## KU2Se6 in Immm
DFT (PBEsol) results
average volume per atom: 26 Å³/atom
expt.: volume 27.17 Å³/atom (153 K, diffraction)

## Nb2O5 in C2, (0 0 1) facet, O termination above Nb
r2SCAN meta-GGA results
computed surface gap: 2.31 eV

## SrGa4O7 in Pmn21
r2SCAN meta-GGA results
effective e33 along the optimum direction: 2.05 C m⁻²
maximum longitudinal piezoelectric strain coefficient: 30.8 pC/N
max. piezo charge constant d (shear mode): 24.5 pC/N
magnitude of the piezoelectric charge constant under hydrostatic pressure: 24.7 pC/N
highest longitudinal piezoelectric coefficient g: 184 mV m/N
largest electromechanical coupling k_t²: 36.4 %

## ZnAlPS in R3m
r2SCAN meta-GGA results
electron mass m* in the basal (ab) plane: 0.36 m₀
electron effective mass along the c axis: 0.42 m₀

## ZnIn2GeN4 in I-42m, mobile holes (h⁺)
HSE06 + spin-orbit coupling results
S (600 K, doping 1e+18 cm⁻³): 719 uV/K
S (600 K, doping 1e+19 cm⁻³): 522 uV/K
S (600 K, doping 1e+20 cm⁻³): 328 uV/K
S (600 K, doping 1e+21 cm⁻³): 160 uV/K

## Na6ZnS4 in P63mc
r2SCAN meta-GGA results
conduction-band Fröhlich electron–phonon coupling constant: 1.64
binding energy of the electron polaron: 59 meV
electron polaron mass: 0.41 m₀
αh: 3.49
hole-polaron binding energy Eb: 129 meV
mean polar LO phonon energy: 35 meV

## La4PtO7 in C2/m
r2SCAN meta-GGA results
energy above the ground-state hull: 14 meV per atom
atomization energy per atom: 6.63 eV/atom
mass density: 7.67 g cm⁻³
spin-orbit-corrected formation energy per atom: -3.187 eV/atom

## Mg2CdO3 in Pmmm
HSE06 hybrid DFT results
computed minimum direct band gap: 3.246 eV

## GeSb2S7 in P-1
r2SCAN+rVV10 results
enthalpy of formation: -0.2 eV/atom

## Sc6Zn6SnPb2 in C2/m
r2SCAN meta-GGA results
computed band-gap energy: 0.0 eV

## amorphous Se58Sb34Sn8
r2SCAN+rVV10 results
remark: a learned potential made the glass
ρ: 5.297 g cm⁻³
Young's modulus: 20.935 GPa
mean coordination number: 2.640
mean bond length ⟨d⟩: 2.676 angstrom
ΔEf: -0.219 eV/atom

## ScNi7 in P-6m2
r2SCAN meta-GGA results
intraband plasma frequency: 3.70 eV
root-mean-square Fermi velocity: 2.13 ×10⁵ m/s
ρ·λ: 9.81 ×10⁻¹⁶ Ω m²
minimum plasma frequency: 3.29 eV
Drude plasma energy (maximum over directions): 4.41 eV
ρ0λ along the best axis: 6.35 ×10⁻¹⁶ Ω m²

## Pd3Cu5 in Cmmm, +0.8% uniaxial strain along [001]
MEAM (force field) results
remark: without LO-TO splitting
maximum zone-center phonon frequency (no LO-TO splitting): 206 cm-1

## Ca3Sm2UP6 in C2/m
r2SCAN shifted to the HSE06 gap results
remark: 4f levels left out
computed absorption threshold measured from the band-gap energy: 0.11 eV
direct absorption edge (α = 10 μm⁻¹): 1.71 eV
optical absorption coefficient for vertical transitions at a wavelength of 589 nm: 33 per μm
theoretical maximum power conversion efficiency of a 0.5 μm thick solar cell from direct absorption: 29.7 %

## Mo4O4(PO4)5 in Cc
r2SCAN+U results
effective density of states for holes at T = 300 K: 6.7e+20 cm^-3
VB1–VB2 splitting in the spin channel of the VBM: 0.00 eV
energy distance to the opposite-spin VBM: 1.22 eV

## perovskite YScO3, V_Sc
r2SCAN with HSE06 band edges results
remark: further charges may be stable
emission linewidth at 300 K for electron capture by the +1 charge state: 1.07 eV

## Ca2Ir2Ga3Sn in Cm
r2SCAN meta-GGA results
colour parameter L*: 77
CIE 1976 a* coordinate: 5
b* value: 8
CIELAB chroma: 10

## Zr6Zn5Al in Immm
r2SCAN meta-GGA results
average interband ε₂ between 800 and 2500 nm: 26

## AlPS4 in I-4
r2SCAN + spin-orbit coupling results
VB spin splitting: 0.00 meV
spin-orbit-induced spin splitting in the conduction band: 0.00 meV

## Ti3Ta3Sn2 in R32
r2SCAN meta-GGA results
site-projected magnetic moment of Ti: 0.38 Bohr magnetons
site-projected magnetic moment of Ta: 0.05 Bohr magnetons

## CsZnZrTe3 in P21/m
r2SCAN+rVV10 results
computed Eg (with SOC): 0.00 eV

## Ti4Al3 in I4/mmm
r2SCAN meta-GGA results
average volume per atom: 16 Å³/atom

## La2NiGa10 in I4/mmm, (1 0 1) facet, Ga termination above Ga, Ga, Ga and La
r2SCAN meta-GGA results
work function Φ: 4.1 eV

## HfZrAg3 in P4/nmm
r2SCAN meta-GGA results
modulus of the zirconium nuclear quadrupole coupling e²Qq/h: 20.9 MHz
highest-frequency Zr NQR line: 6.26 MHz

## SrYBS4 in P21/m
HSE06 hybrid DFT results
computed direct band gap: 2.94 eV
computed Eg (with SOC): 2.63 eV

## NbPd5Pt6 in Immm
r2SCAN meta-GGA results
volume-specific absorption cross-section σ_abs/V of a small sphere in H₂O (400–700 nm): 11 μm²/μm³
volume-specific absorption cross-section σ_abs/V of a small sphere in H₂O (700–1350 nm): 2.8 μm²/μm³

## CsAgP2O6 in P21/c
r2SCAN + spin-orbit coupling results
VB spin splitting: 0.00 meV
VB spin-splitting coefficient α: 0.00 eV Å
spin-orbit-induced spin splitting in the conduction band: 0.00 meV
spin-splitting coefficient αCB: 0.00 eV Å

## Mg2CdSeS2 in Cmc21
r2SCAN+rVV10 shifted to the HSE06 gap results
n∞: 2.12
high-frequency relative permittivity: 4.51
n(589 nm): 2.21
optical birefringence (λ → ∞): 0.015
birefringence at 589 nm: 0.021
Vd: 17

## orthorhombic Ca3AsN (110)/rhombohedral GaGeTe (0001) interface
r2SCAN+rVV10 with HSE06 band edges results
valence-band edge of the film above that of the substrate: 0.258 eV
conduction-band edge of the film above that of the substrate: 1.08 eV

## Mg30NiCoO32 in P4/mmm
r2SCAN+U results
elastic constant C11: 312 GPa
elastic constant C12: 97.1 GPa
elastic constant C13: 97.2 GPa
elastic constant C33: 313 GPa
elastic constant C44: 151 GPa
elastic constant C66: 152 GPa

## IrPSeS3 in C2/m
r2SCAN+rVV10 results
energy above the ground-state hull: 97 meV per atom
atomization energy per atom: 4.20 eV/atom
mass density: 5.30 g cm⁻³
spin-orbit-corrected formation energy per atom: -0.352 eV/atom

## Mg2ScPaN4 in P2/m
r2SCAN meta-GGA results
me*[010]: 0.70 m₀
electron mass 7° off the ab-plane normal: 1.5 m₀
electron mass 7° off the a-axis: 7.7 m₀